Calculations on Cs2MgSiS4 (Fddd) with r2SCAN+SOC yield an energy separation of the spin-split valence bands of 0.00 meV, a valence-band linear Rashba/Dresselhaus spin-splitting coefficient of 0.00 eV Å, a conduction-band spin splitting of 0.00 meV and a conduction-band spin-splitting constant α of 0.00 eV Å.
With r2SCAN, we obtain for NiAu6Zn2 (C2/m) a Ni 3d PDOS per atom integrated over occupied states of 9.0, a centre of gravity of the occupied Ni 3d states with respect to the Fermi energy of -1.04 eV, an Au 5d PDOS per atom integrated over occupied states of 9.8, a centre of gravity of the occupied Au 5d states with respect to the Fermi energy of -4.76 eV, a Zn 3d PDOS per atom integrated over occupied states of 10 and a centre of gravity of the occupied Zn 3d states with respect to the Fermi energy of -7.73 eV.
Calculations on magnesium telluride (Pmmn) (at a temperature of 300 K) with r2SCAN+rVV10 yield a grain-interior phonon thermal conductivity parallel to a at 100 nm grain size of 3.1 W/m-K, an intragranular κ_lat along the b axis (grain size 100 nm) of 1.6 W/m-K and a κL ∥ c (within one 100 nm grain) of 0.70 W/m-K.
With r2SCAN+rVV10 and r2SCAN, we obtain for RbDy2CuSe4 (Cmcm) an average energy of the polar longitudinal-optic modes of 22 meV.
Calculations on RhSbP (P2_1/c) with HSE06+SOC yield a thermoelectric power of the undoped crystal along its lowest-resistivity direction at 600 K of 257 uV/K, a thermoelectric power of the undoped crystal along its lowest-resistivity direction at 900 K of 241 uV/K, a thermopower S at 600 K (undoped, direction of second-highest electrical conductivity) of 425 uV/K, a thermopower S at 900 K (undoped, direction of second-highest electrical conductivity) of 286 uV/K, a Seebeck coefficient S of the undoped material at 600 K along the principal axis of lowest conductivity of -6 uV/K and a Seebeck coefficient S of the undoped material at 900 K along the principal axis of lowest conductivity of -87 uV/K.
Calculations on Zr on Hf's site in HfO2 (Pca21) with r2SCAN with HSE06 band edges (remark: further charges may be stable) yield a full width at half maximum of the emission band at 300 K for hole capture at charge -4 of 0.55 eV.
With r2SCAN+U+rVV10, we obtain for TlMnIBr2 (P2_1/m) a nearest-neighbour Mn–Br distance of 2.47 Å, a nearest-neighbour Mn–I distance of 2.70 Å and a nearest-neighbour Tl–Br distance of 3.38 Å.
Calculations on a (111) slab of Cu2MnAl Heusler alloy (Fm-3m) (Mn-terminated, with Cu beneath and, on the other side, Cu-terminated, with Al beneath) with r2SCAN yield a mean E_surf of 1.83 J/m2 and an average isotropic surface stress (positive = tensile) of 1.3 N/m.
With r2SCAN, we obtain for MnPd3Al2 (P4/mmm) a nearest-neighbour Pd–Al distance of 2.59 Å and a nearest-neighbour Mn–Pd distance of 2.76 Å.
Calculations on V2Ni2Rh (C2/m) with r2SCAN yield a V 3d PDOS per atom integrated over occupied states of 3.9, a centre of gravity of the occupied V 3d states with respect to the Fermi energy of -2.20 eV, a Ni 3d PDOS per atom integrated over occupied states of 8.8, a centre of gravity of the occupied Ni 3d states with respect to the Fermi energy of -2.24 eV, a Rh 4d PDOS per atom integrated over occupied states of 8.3 and a centre of gravity of the occupied Rh 4d states with respect to the Fermi energy of -3.50 eV.
With r2SCAN+rVV10 with HSE06 band edges, we obtain for zirconium replacing germanium (Zr_{Ge}) in rhombohedral germanium telluride (remark: further charges may be stable) a full width at half maximum of the emission band at 300 K for hole capture at charge +1 of 0.17 eV.
With r2SCAN+rVV10 with HSE06 band edges, we obtain for lanthanum replacing strontium (La_{Sr}) in SrCa2Te3 (Immm) (in the growth regime where the defect forms most readily) (remark: further charges may be stable) a defect formation energy E^f for a mid-gap Fermi level of -0.56 eV.
Calculations on FeRhO3 (R3c) (start: r²SCAN) with G0W0 from r2SCAN yield a fundamental gap from single-shot GW on top of r²SCAN of 1.94 eV, a G0W0/r2SCAN lowest spin-allowed direct bandgap of 1.94 eV, a CBM spin splitting (G0W0, r²SCAN starting point) of 0.00 eV and a VBM spin splitting from G0W0 with an r2SCAN starting point of 0.00 eV.
Calculations on Cs2AgAs (Cmcm) ((001) biaxial strain, ε = +1.5%) with PBEsol (remark: without LO-TO splitting) yield a highest optical phonon frequency at Γ of 218 cm^-1.
Calculations on Zr3TiSn (P2_1/c) with r2SCAN yield an average net Bader charge per Zr atom of 0.44 e, an average net Bader charge per Ti atom of 0.28 e and an average net Bader charge per Sn atom of -1.60 e.
With HSE06, we obtain for electrons in HoNbO4 (C2/c) a S (600 K, doping 1e+18 cm⁻³) of -758 uV/K, a S (600 K, doping 1e+19 cm⁻³) of -560 uV/K, a S (600 K, doping 1e+20 cm⁻³) of -363 uV/K and a S (600 K, doping 1e+21 cm⁻³) of -177 uV/K.
Calculations on CsNbOCl4 (C2) with r2SCAN+rVV10 yield a computed Eg (direct) of 2.99 eV.
Calculations on SrPdO3 (R-3c) with HSE06 yield a computed energy band gap of 1.11 eV.
With EAM (force field), we obtain for a (010) slab of Fe2PtNi4 (Cm) (3.9 Å slab) a γ_surf of 2.31 J/m2.
With r2SCAN+rVV10, we obtain for lanthanum(III) selenide (Pnma) an elastic constant C44 of 38.8 GPa, an elastic constant C55 of 36.3 GPa and an elastic constant C66 of 33.2 GPa.
Calculations on Ti2Pd3Au (P4mm) with r2SCAN yield a mean interband ε″ (800–2500 nm) of 18.
With r2SCAN+rVV10, we obtain for Ba5Ta4O15 (P-3m1) a static εr of 34.0. Experimentally, it has a static permittivity of 28 (powder, microwave resonator).
Calculations on SrCaPtAu (F-43m) with r2SCAN yield an average volume of strontium atoms by Bader partitioning of 17.6 Å³, an average volume of calcium atoms by Bader partitioning of 13.9 Å³, an average volume of platinum atoms by Bader partitioning of 33.5 Å³ and an average volume of gold atoms by Bader partitioning of 31.3 Å³.
Calculations on Ca2CuNSe (P4/mmm) with r2SCAN yield a computed energy band gap of 0.48 eV.